Calculated properties

With DFT (PBEsol), we obtain for zirconium ditelluride (ZrTe2) [P2_1/m] a lowest optical phonon frequency at Γ (imaginary shown as negative) of 57.35 cm-1, an orientation-averaged linear thermal expansion coefficient αL(300 K) of 9.611 ppm/°C, a Grüneisen constant γ at 300 K of 1.028, a molar heat capacity at constant pressure and 300 K of 73.62 J/(mol K) and a third-law entropy at 298.15 K of 125.31 J/(mol K). In experiments on ZrTe2 (P-3m1), the heat capacity is 74.1 J/(mol K) (298.15 K, low-temperature calorimetry) and the standard entropy is 124.2 J/(mol K) (298.15 K, low-temperature calorimetry).

Calculations on In4C4PH12ClF12 [F-43m] with r2SCAN, harmonic yield a high-to-low edge ratio of the lowest-lying vibrational band gap at the r2SCAN level (1 if no gap opens) of 1.04, a DFT-r2SCAN zero point energy of 147.4 meV per atom and a vibrational contribution to the entropy at 298 K using the r²SCAN functional of 605 J/(mol K).

With r2SCAN meta-GGA, we obtain for ordered YIn0.5Al0.5 [P4/mmm] an energy above hull (E_hull) of 85 meV per atom, an E_coh per atom of 4.06 eV atom⁻¹, an electronic density of states at the Fermi level N(EF) of 0.38 per eV per atom, a bare Sommerfeld coefficient of 1.80 mJ/(mol K²) and a density of 5.31 g/cm³.

Calculations on ScZrNi [Pnma] with r2SCAN meta-GGA yield an energy above hull (E_hull) of 0.0 meV per atom, an E_coh per atom of 5.15 eV atom⁻¹, an electronic density of states at the Fermi level N(EF) of 0.71 per eV per atom, a bare Sommerfeld coefficient of 5.01 mJ/(mol K²) and a density of 5.73 g/cm³.